{"formula": "Ca2MoF8", "sg": "C2/m", "xc": "r²SCAN+U", "bulk over shear modulus": 1.86, "longitudinal sound speed [km/s]": 4.40, "transverse sound speed [km/s]": 2.46, "mean sound speed [km/s]": 2.74, "Debye temperature [K]": 333, "minimum lattice thermal conductivity [W/(m K)]": 0.87}
{"formula": "low quartz (silica)", "case": "nearest-neighbor N_O–F_i pair", "xc": "DFT-HSE06", "remark": "N_O–F_i can rearrange into a lower defect", "net spin moment (charge +1) [μB]": 1, "net spin moment (charge 0) [μB]": 0, "net spin moment (charge -1) [μB]": 1, "net spin moment (charge -2) [μB]": 0}
{"formula": "holmium phosphate (HoPO4)", "sg": "I4_1/amd", "case": "(100) face, top layer O, then HoPO2", "xc": "DFT-r2SCAN", "surface energy [J/m2]": 0.80}
{"formula": "LaY4Sc", "sg": "C2/m", "xc": "DFT-r2SCAN", "volume [Å³/atom]": 32.8}
{"formula": "nickel tantalate (NiTa2O6)", "sg": "P321", "xc": "r²SCAN+U", "volume [Å³/atom]": 11.0, "experimental value": "NiTa2O6 (P42/mnm): volume = 11.33 Å³/atom (diffraction)"}
{"formula": "V2RhC", "sg": "R3m", "xc": "DFT-PBEsol", "density of states within about 0.2 eV of the Fermi level [states/eV per atom]": 0.736, "mean Fermi velocity [10⁵ m/s]": 2.833}
{"formula": "ZnAl2GeN4", "sg": "I-42m", "xc": "HSE06+D3", "volume [Å³/atom]": 10.6}
{"formula": "ScTi2", "sg": "P-62m", "xc": "DFT-r2SCAN", "mean Bader charge (Sc) [e]": 1.06, "mean Bader charge (Ti) [e]": -0.53}
{"formula": "Yb2AgAuIn4", "sg": "Amm2", "case": "+3% uniaxial strain along [010]", "xc": "DFT-r2SCAN", "remark": "doubtful: the average over energy may be far from the value at the Fermi level itself, and can even change the other way", "density of states within about 0.2 eV of the Fermi level [states/eV per atom]": 2.250}
{"formula": "Rb4Pu3ZrSe8", "sg": "R-3m", "xc": "DFT-HSE06", "computed band gap [eV]": 0.06}
{"formula": "MnVWO6", "sg": "P-1", "xc": "r²SCAN+U", "mean spins with what they induce (V) [μB]": 1}
{"formula": "PdCu2Ga8", "sg": "C2/m", "xc": "DFT-r2SCAN", "plasma frequency [eV]": 6.81, "rms Fermi velocity [×10⁵ m/s]": 9.33, "resistivity times mean free path [×10⁻¹⁶ Ω m²]": 10.4, "lowest plasma frequency [eV]": 5.93, "highest plasma frequency [eV]": 7.53, "resistivity times mean free path along best axis [×10⁻¹⁶ Ω m²]": 8.70}
{"formula": "Hg2BeTe3", "sg": "Cmc2_1", "xc": "r²SCAN+rVV10 and r²SCAN", "largest shear thickness coupling k2 [%]": 0.8, "largest clamped film e31f [C/m²]": 0.19, "largest harvesting figure [GPa]": 0.2}
{"formula": "diamond (carbon)", "case": "applied [001]–[110] shear of +1.12%", "xc": "DFT-r2SCAN", "mean distance to the nearest neighbour [Å]": 1.534, "shortest distance from C to its first shell of neighbours [Å]": 1.534, "longest distance from C to its first shell of neighbours [Å]": 1.549}
{"formula": "NbVCSe2", "sg": "P3m1", "xc": "r²SCAN+rVV10", "elastic constant (C11) [GPa]": 256, "elastic constant (C12) [GPa]": 52.1, "elastic constant (C13) [GPa]": 20.5, "elastic constant (C33) [GPa]": 68.1, "elastic constant (C44) [GPa]": 19.9, "elastic constant (C14) [GPa]": 0.0}
{"formula": "V5Ge3", "sg": "P6_3/mcm", "xc": "DFT-r2SCAN", "shear modulus [GPa]": 89, "Young's modulus [GPa]": 216}
{"formula": "Sr2MgTeO6", "sg": "C2/m", "xc": "DFT-r2SCAN", "gap slope with pressure [meV/GPa]": 60.6, "computed gap slope with log volume [eV]": -8.14, "computed least direct gap slope with log volume [eV]": -8.13, "hydrostatic bulk modulus [GPa]": 134}
{"formula": "BaPb(SO4)2", "sg": "Pmc2_1", "xc": "DFT-HSE06", "computed least direct gap [eV]": 6.17, "computed band gap with spin-orbit coupling [eV]": 5.35, "computed least direct gap with spin-orbit coupling [eV]": 5.44}
{"formula": "KTlSiS3", "sg": "C2/m", "xc": "r²SCAN+rVV10", "energy above hull [meV/atom]": 0.0, "cohesive energy [eV/atom]": 3.89, "density [g/cm³]": 3.85, "formation energy with spin-orbit coupling [eV/atom]": -0.976}
{"formula": "SrAg2GeS4", "sg": "I222", "xc": "DFT-r2SCAN", "remark": "signs depend on the cell's orientation", "second-harmonic coefficient (d14) [pm/V]": 6.35}
{"formula": "Sc3Ni8Sn", "sg": "R3m", "xc": "DFT-r2SCAN", "interband ε2 (3 eV)": 13, "interband ε2 (5 eV)": 8.6}
{"formula": "Mg3Pt2Cu", "sg": "Cmmm", "xc": "DFT-r2SCAN", "resistivity times mean free path along worst axis [×10⁻¹⁶ Ω m²]": 10.8}
{"formula": "SnGe2O4", "sg": "P4_2/mbc", "xc": "DFT-r2SCAN", "bulk over shear modulus": 2.61, "longitudinal sound speed [km/s]": 4.66, "transverse sound speed [km/s]": 2.35, "mean sound speed [km/s]": 2.63, "Debye temperature [K]": 317, "minimum lattice thermal conductivity [W/(m K)]": 0.85}
{"formula": "Nb5GaC2", "sg": "Immm", "case": "(001) face", "xc": "DFT-r2SCAN", "work function [eV]": 4.28}